Within PET-MAD-S 1.6 (machine-learned potential), CaAlIn5 (space group P4/mmm) is found to have a lowest ω_opt(Γ) (< 0 if imaginary) of 40.43 cm-1. Pd2IrTe4 (space group C2/m) was studied in r2SCAN meta-GGA, where its reflectance at 450 nm equals 52 %, its reflectance at 550 nm equals 54 %, its reflectance at 633 nm equals 57 % and its reflectance at 650 nm equals 58 %. rock salt GaN was studied in r2SCAN meta-GGA (remark: doubtful: two programs disagree under PBEsol), where its direction-averaged lattice contribution to the thermal conductivity at 300 K equals 12.58 W m⁻¹ K⁻¹ and its mean phonon thermal conductivity κph at 300 K, excluding phonon-isotope scattering equals 12.65 W m⁻¹ K⁻¹. Experimentally, GaN (P63mc) has a thermal conductivity of 2 W/(cm K) (approximate). Within r²SCAN+rVV10 and r²SCAN, LaSbS3 (space group P2_1/c) is found to have a Frohlich constant for electrons of 2.29, an electron-polaron binding energy Eb of 62 meV, an electron polaron mass of 2.2 mₑ, a hole polaron coupling constant (Froehlich alpha) of 1.65, an E_bind of the hole polaron of 43 meV and a m* (hole polaron) of 0.90 mₑ. Ba4AlAs4 (space group P4_2/nmc) was studied in r²SCAN+rVV10, where its L* (CIELAB colour) equals 58, its CIE 1976 a* coordinate equals 0.00, its CIELAB b* (+ yellow, − blue) equals -3 and its C* (CIELAB color) equals 3. SrYAgF6 (space group P-31c) was studied in HSE06 hybrid DFT, where its calculated Eg equals 5.2 eV. Sr2NiZn3Ge4 (space group P-4m2) was studied in r2SCAN meta-GGA, where its shear elastic modulus equals 33.1 GPa, its modulus of elasticity in tension equals 86.0 GPa, its Poisson ratio equals 0.30, its density ρ equals 6.15 g/cm^3, its B equals 70.6 GPa and its universal elastic anisotropy (AU) equals 0.07. Within r2SCAN meta-GGA, Zr2CTe (space group P63/mmc) is found to have an enthalpy of formation of -1.0 eV per atom. Ni8SnAs2 (space group P-1) was studied in r2SCAN meta-GGA, where its Ni-3d N(EF) per eV per Ni atom equals 0.60, its Sn-5s N(EF) per eV per Sn atom equals 0.077, its Sn-5p N(EF) per eV per Sn atom equals 0.28, its As-4s N(EF) per eV per As atom equals 0.049 and its As-4p N(EF) per eV per As atom equals 0.23. Within r2SCAN meta-GGA, Mn4NiSb4 (space group P6_3/mmc) is found to have a V/N of 20 Å3/atom. Ta2Co2Pd (space group P4/mbm) was studied in r²SCAN + SOC, where its MAE per unit volume equals -0.23 MJ/m³ and its magnetocrystalline anisotropy energy equals -0.052 meV per magnetic atom. Within GGA-PBEsol, Rb3Au2I (space group Immm) is found to have a V/N of 43 Å3/atom. Within PET-MAD-S 1.6 (machine-learned potential), Y5Ti3N8 (space group R-3m) is found to have an enthalpy of formation of -1.9 eV per atom. A vacancy on the oxygen sublattice in SrV2O6 (space group C2/m) (Wyckoff 4i, x = 0.02, y = 0, z = 0.68, growth conditions giving the defect its lowest formation energy) was studied in r²SCAN with HSE06 band edges (remark: further charges may be stable; The perfect crystal gains by a distortion that a defect or a carrier set off in another calculation, so it is probably unstable at 0 K, and these numbers are for the undistorted form), where its energy of defect formation with the Fermi level at the gap centre equals 0.21 eV. Within r2SCAN meta-GGA, V4CP2N (space group P-3m1) is found to have a L* (CIELAB colour) of 78, a CIE 1976 a* coordinate of -1, a CIELAB b* (+ yellow, − blue) of 3 and a C* (CIELAB color) of 3. Within r2SCAN meta-GGA, Nb2Mo3 (space group C2/m) is found to have a unit-cell parameter a of 13.15 Å, a b lattice parameter of 4.529 Å, a unit-cell parameter c of 2.794 Å, a density ρ of 9.541 g/cm^3, a ⟨dNN⟩ of 2.717 Å and a conventional unit cell angle β of 97.92 degrees. Within r2SCAN meta-GGA, YThPt6 (space group P4/mmm) is found to have a DOS at the Fermi level of 0.37 per eV per atom. CoTiTe4 (space group P2/m) was studied in r²SCAN+rVV10, where its shortest Co–Te bond length equals 2.57 Å and its shortest Ti–Te bond length equals 2.72 Å. Within r²SCAN+rVV10 shifted to the HSE06 gap, PdGa2I8 (space group C2/m) is found to have a calculated absorption onset energy minus bandgap of 0.20 eV, a photon energy at which the direct absorption coefficient reaches 10 μm⁻¹ of 2.28 eV, an absorption coefficient at 589 nm from direct transitions of 1.4 per μm and an ideal PCE at 0.5 μm absorber thickness (direct transitions only) of 18.3 %. CoIn3 (space group P4_2/mnm) was studied in r2SCAN meta-GGA (remark: without LO-TO splitting), where its ω_max(Γ) equals 245 cm-1. Fe3Al2Si (space group P-3m1) was studied in r2SCAN meta-GGA, where its net magnetic moment μ equals 0.0 Bohr magnetons per atom. InAlCrF6 (space group C2) was studied in HSE06 hybrid DFT, where its optical permittivity ε_opt equals 2.36, its RI equals 1.54, its refractive index anisotropy (Δn) equals 0.012, its below-bandgap Fresnel reflectance equals 0.045 and its αe equals 10.8 Å³ per formula unit. Within r2SCAN meta-GGA, the 119Sn Mössbauer spectrum of Sc3Sn7 (space group Cmmm) is found to have a site-averaged isomer shift δIS (CaSnO3 or SnO2 reference) of 2.26 mm/s. Within r2SCAN meta-GGA, Sr2RhO4 (space group I4/mmm) is found to have a shear elastic modulus of 69.4 GPa, a modulus of elasticity in tension of 179 GPa, a Poisson ratio of 0.29, a density ρ of 5.94 g/cm^3, a B of 140 GPa and a universal elastic anisotropy (AU) of 0.17. Within r2SCAN meta-GGA, Sc3AuGa2 (space group P4/mmm) is found to have an electric field gradient Vzz at Ga of 0.52 ×10²¹ V/m², a Ga-site field-gradient asymmetry parameter of 0.00, an absolute value of the nuclear quadrupole coupling constant of gallium of 2.14 MHz and a highest zero-field quadrupole resonance frequency of the Ga nuclei of 1.07 MHz. Within r2SCAN meta-GGA, CaBiO3 (space group R3) (remark: without LO-TO splitting) is found to have an ω_max(Γ) of 547 cm-1. Within r2SCAN meta-GGA, NpPt6B2 (space group P6/mmm) is found to have a shortest Pt–B bond length of 2.14 Å and a shortest Np–Pt bond length of 3.11 Å. Ti4FePd3 (space group P4/mmm) was studied in r2SCAN meta-GGA, where its shear elastic modulus equals 57.5 GPa, its modulus of elasticity in tension equals 153 GPa, its Poisson ratio equals 0.33, its density ρ equals 7.86 g/cm^3, its B equals 151 GPa and its universal elastic anisotropy (AU) equals 0.70. Within r2SCAN meta-GGA, cubic SrFeO3 is found to have a net magnetic moment μ of 0.8 Bohr magnetons per atom. Measurements on it find a saturation moment per atom of 0.7 μB (in a saturating field, 4 K, pulsed-field magnetization along [111]). Within r²SCAN+rVV10, a neutral vacancy on the carbon sublattice in Nd2BC (space group C2/m) (under carbon-rich conditions) is found to have a formation energy E_f of 1.6 eV. AgPdCl3 (space group C2/m) was studied in r²SCAN+rVV10 shifted to the HSE06 gap, where its n (λ = 589 nm, E at 34° to c) equals 2.02, its index of refraction at 41° to the a-axis for a wavelength of 589 nm equals 2.64 and its refractive index nb at 589 nm equals 2.86. Cs2NiCl6 (space group Fm-3m) was studied in r²SCAN+U+rVV10, where its calculated minimum direct band gap equals 0.88 eV.